r2SCAN run on TlIO3 (R3m) finished: lattice constant a = 6.310 Å, cell length c = 8.068 Å [expt.: a = 6.344, c = 7.925 Å (298 K, X-ray powder diffraction)]
HSE06 + spin-orbit coupling run on orthorhombic GaS₆Y₃ (Cmc2₁), hole transport finished: Seebeck coefficient at 300 K and a carrier concentration of 1e+18 cm⁻³ = 552 μV/K, Seebeck coefficient at 300 K and a carrier concentration of 1e+19 cm⁻³ = 356 μV/K, Seebeck coefficient at 300 K and a carrier concentration of 1e+20 cm⁻³ = 176 μV/K, Seebeck coefficient at 300 K and a carrier concentration of 1e+21 cm⁻³ = 81 μV/K
SevenNet-0 (machine-learned potential) run on tetragonal BeGa₂N₄Si (I4̄2m) (remark: without LO-TO splitting) finished: maximum zone-center phonon frequency (no LO-TO splitting) = 773 cm⁻¹
r2SCAN+rVV10 run on I41/amd YSi2(001) on Fm-3m Fe3Al(100), fit 3 finished: work per unit area to separate the interface into two free surfaces = 3.49 J m⁻², d_min (film–substrate) = 2.30 Å, contact potential difference (CPD) = 0.544 eV
HSE06 + spin-orbit coupling run on monoclinic As₂LaP (Pm), hole transport finished: Seebeck coefficient at 300 K and a carrier concentration of 1e+18 cm⁻³ = 49 μV/K, Seebeck coefficient at 300 K and a carrier concentration of 1e+19 cm⁻³ = 130 μV/K, Seebeck coefficient at 300 K and a carrier concentration of 1e+20 cm⁻³ = 83 μV/K, Seebeck coefficient at 300 K and a carrier concentration of 1e+21 cm⁻³ = 53 μV/K
r2SCAN run on tetragonal BeTe (P4₂/mnm) finished: net spin moment = 0.00 μB per atom
r2SCAN run on tetragonal NiPd₄Ti₅ (P4/mmm) finished: principal EFG component Vzz at the Ni site = -0.28 ×10²¹ V/m², asymmetry parameter of the electric field gradient at Ni = 0.00, modulus of the nickel nuclear quadrupole coupling e²Qq/h = 1.12 MHz, highest Ni NQR frequency = 0.558 MHz
r2SCAN+rVV10 run on cubic Ba₄P₄Si (P4̄3n) finished: Pugh's ratio B/G = 1.97, longitudinal sound velocity = 4.25 km/s, transverse wave speed cT = 2.34 km/s, average acoustic velocity = 2.60 km/s, Debye temperature θD = 248 K, minimal lattice thermal conductivity (k_min) = 0.51 W m-1 K-1
r2SCAN run on L10 RhV finished: V 3d projected DOS at the Fermi level (states/eV per V atom) = 1.46, Rh 4d projected DOS at the Fermi level (states/eV per Rh atom) = 0.40
r2SCAN run on pyrochlore La₂O₇Sn₂ finished: principal EFG component Vzz at the La site = -14.8 ×10²¹ V/m², asymmetry parameter of the electric field gradient at La = 0.00, modulus of the lanthanum nuclear quadrupole coupling e²Qq/h = 73.8 MHz, highest La NQR frequency = 15.8 MHz, principal EFG component Vzz at the Sn site = 5.39 ×10²¹ V/m², asymmetry parameter of the electric field gradient at Sn = 0.00 [expt.: quadrupole coupling = 79 MHz (for La, roughly, for ¹³⁹La, by wideline NMR, on a powder)]
r2SCAN+U+rVV10 run on monoclinic Cl₆Fe₂Pd (C2/c) finished: net spin moment = 0.00 μB per atom
HSE06 + spin-orbit coupling run on orthorhombic Au₃NbSe₂Te₂ (Cmm2), hole transport finished: Seebeck coefficient at 600 K and a carrier concentration of 1e+18 cm⁻³ = 466 μV/K, Seebeck coefficient at 600 K and a carrier concentration of 1e+19 cm⁻³ = 276 μV/K, Seebeck coefficient at 600 K and a carrier concentration of 1e+20 cm⁻³ = 136 μV/K, Seebeck coefficient at 600 K and a carrier concentration of 1e+21 cm⁻³ = 76 μV/K